Simulation summary

At the r²SCAN+rVV10 level, monoclinic calcium superoxide (Ca(O2)2) (space group P2/m) shows a S_vib at 50 K of 20.5 J/(mol K), a S_vib at 100 K of 52.5 J/(mol K), a S_vib at 200 K of 105.5 J/(mol K), a S_vib at 298 K of 144.0 J/(mol K), a S_vib at 600 K of 219.5 J/(mol K) and a S_vib at 1000 K of 279.5 J/(mol K). At the PBEsol+DMFT level, a (001) slab of Ti2Co (film thickness ~10 Å, {100}-oriented with respect to the parent cubic axes, Nb in place of the outermost Ti) shows an electronic specific-heat coefficient γ of 25.284 mJ/(mol K²). At the r²SCAN, quasi-harmonic to first order, at constant pressure, with the electrons' part, if any level, trigonal YPtSbO6 (space group P312) shows a constant-pressure heat capacity Cp at 300 K computed with the r2SCAN functional of 166.5 J/(mol K). At the PBEsol+DMFT level, tetragonal Fe2B (space group I4/mcm) shows an electronic specific-heat coefficient γ of 43.95 mJ/(mol K²). Experiment gives it a Sommerfeld coefficient of 10.641 mJ/(mol K²). At the r²SCAN level, Pd8Al21 with Co on 5 of 16 Pd sites and Ga on 21 of 42 Al sites (remark: it fails the test of stability) shows a volume change vs. the unreacted elements of -9.41 %, a formation energy (E_form) of -0.416 eV/atom and an energy with respect to the most stable combination of other phases of 0.059 eV/atom. According to r²SCAN, PtSb has a volume change vs. the unreacted elements of -10.9 %, a formation energy (E_form) of -82.8 kJ/mol, an energy with respect to the most stable combination of other phases of 1.34 kJ/mol, a modulus of elasticity of 93.8 GPa, a bulk modulus of 137 GPa and a modulus of elasticity in shear of 34 GPa. According to r²SCAN+rVV10, C14H12Co3N2O12 (space group P-1) has a S_vib at 50 K of 30 J/(mol K), a S_vib at 100 K of 120 J/(mol K), a S_vib at 200 K of 314 J/(mol K), a S_vib at 298 K of 486 J/(mol K), a S_vib at 600 K of 924 J/(mol K) and a S_vib at 1000 K of 1342 J/(mol K). At the PBEsol+DMFT level, rammelsbergite (nickel diarsenide) (NiAs2) (space group Pnnm) shows an electronic specific-heat coefficient γ of 3.489 mJ/(mol K²). At the r²SCAN level, orthorhombic ZrTiFe (space group Imma) shows an E above hull of 42 meV per atom, a cohesive energy Ec of 5.12 eV per atom, a total DOS at the Fermi energy of 0.53 per eV per atom, a band value of the electronic specific heat coefficient of 3.72 mJ/(mol K²) and a ρ of 6.39 g/cm3. According to r²SCAN, rhombohedral Y2Mg3Zn3 (space group R3m) has an E above hull of 16 meV per atom, a cohesive energy Ec of 2.51 eV per atom, a total DOS at the Fermi energy of 0.35 per eV per atom, a band value of the electronic specific heat coefficient of 6.56 mJ/(mol K²) and a ρ of 4.49 g/cm3. At the PET-OMAD-S (machine-learned potential) level, rhombohedral calcium nitride fluoride (Ca2NF) (space group R-3m) shows a frequency of the lowest Γ-point optical mode (negative values denote imaginary frequencies) of 140.2 1/cm, a direction-averaged CLTE at 300 K of 25.43 ppm/°C, an in-plane (⊥ c) coefficient of linear thermal expansion at 300 K of 19.55 ppm/°C, a linear expansion coefficient α∥c at 300 K of 37.19 ppm/°C, a Grüneisen γ(300 K) of 2.115 and a Cp(300 K) of 90.92 J/(mol K). According to PBEsol+DMFT, rhombohedral Ta2V2C3 (space group R3m) has an electronic specific-heat coefficient γ of 9.366 mJ/(mol K²). According to PBEsol+DMFT, trigonal TiCo2P2 (space group P-3m1) has an electronic specific-heat coefficient γ of 12.885 mJ/(mol K²). At the r²SCAN level, monoclinic Zr2Ta4Zn3C3 (space group C2/c) shows an E above hull of 38 meV per atom, a cohesive energy Ec of 6.46 eV per atom, a total DOS at the Fermi energy of 0.44 per eV per atom, a band value of the electronic specific heat coefficient of 12.5 mJ/(mol K²), a ρ of 10.61 g/cm3 and a DFT+SOC formation energy of -0.595 eV per atom. At the r²SCAN level, orthorhombic Sc3As2 (space group Pnma) shows a Cv (T = 50 K) of 25.5 J/(mol K), a Cv (T = 100 K) of 72.0 J/(mol K), a Cv (T = 200 K) of 107.0 J/(mol K), a Cv (T = 298 K) of 116.0 J/(mol K), a Cv (T = 600 K) of 122.5 J/(mol K) and a Cv (T = 1000 K) of 124.0 J/(mol K). According to r²SCAN, InTe (space group Fm-3m) has a direction-averaged CLTE at 300 K of 23.55 ppm/°C, a Grüneisen γ(300 K) of 2.379, a Cp(300 K) of 52.32 J/(mol K) and an entropy S at T = 298.15 K of 100.68 J/(mol K). Experiment gives InTe (I4/mcm) a heat capacity of 50.68 J/(mol K) (298.15 K, adiabatic calorimetry) and a standard entropy of 105.7 J/(mol K) (298 K).